formula & space group & system & theory & volume [Å³ per atom] & lab value \\
\hline
WRe & Pm-3m & - & PW91 & 15.7 & - \\
Zr3Ni3Sb4 & I-43d & - & r2SCAN+rVV10 & 18.6 & volume = 18.60 Å³/atom (295 K, diffraction) \\
NaSi$_2$N$_3$ & Cmc2$_1$ & - & DFT-r2SCAN & 10.5 & volume = 10.59 Å³/atom (293 K, diffraction) \\
CaNiGe & P2$_1$3 & - & DFT-r2SCAN & 19.9 & - \\
Ta2ZnC & P63/mmc & - & DFT-r2SCAN & 14.2 & - \\
zinc blende gallium phosphide & - & - & optB88-vdW & 21.0 & volume = 20.24 Å³/atom (diffraction) \\
TaMo & Cmmm & - & DFT-r2SCAN & 16.7 & - \\
Th$_9$CN$_2$ & I4/mmm & - & DFT-PBE & 25.3 & - \\
KBiF4 & P4/mmm & - & DFT-r2SCAN & 16.4 & - \\
YB$_6$ (yttrium hexaboride) & Pm-3m & - & SCAN & 9.7 & - \\
ceria (CeO$_2$) & - & under biaxial strain of +0.75% in the (001) plane & MS2 & 13.4 & unstrained CeO2 (Fm-3m): volume = 13.18 Å³/atom (298 K, diffraction) \\
ZrRuSiAs & P4/nmm & - & DFT-r2SCAN & 16.9 & - \\
Na$_2$Cd$_4$S$_5$ & I-4 & - & r2SCANh & 24.8 & - \\
O3-type sodium cobalt oxide & - & - & DFT-r2SCAN & 9.3 & - \\
NaMnF4 & P21/c & - & DFT-HSE06 & 13.2 & volume = 12.81 Å³/atom (diffraction) \\
SrSn2P2 & P-3m1 & - & DFT-PBEsol & 26.2 & - \\
AcCdInO$_4$ & Pmc2$_1$ & - & DFT-r2SCAN & 14.7 & - \\
Ag₃AuTe₂ & P2₁, no. 4 & - & r2SCAN+rVV10 & 23.1 & Ag3AuTe2 (I4132): volume = 23.30 Å³/atom (diffraction) \\
zinc blende gallium antimonide & - & - & DFT-PBE & 29.9 & - \\
β-cristobalite SiO2 & I-42d & - & optB88-vdW & 14.3 & SiO2 (P3221): volume = 12.55 Å³/atom (diffraction) \\
W$_3$NiP$_2$ & P2$_1$/m & - & DFT-r2SCAN & 13.4 & - \\
delafossite copper aluminum oxide & R-3m & under an applied pressure of 12 GPa & rigid-ion Morse (force field) & 9.3 & CuAlO2 (R-3m) at ambient pressure: volume = 10.04 Å³/atom (diffraction) \\
half-Heusler MgPdSb & F-43m & - & PET-OMAD-S (machine-learned potential) & 20.5 & - \\
WC-type niobium nitride & P-6m2 & under biaxial strain of +1% in the (11-20) plane & PET-OMAD-S (machine-learned potential) & 10.8 & unstrained NbN (P-6m2): volume = 10.44 Å³/atom (diffraction) \\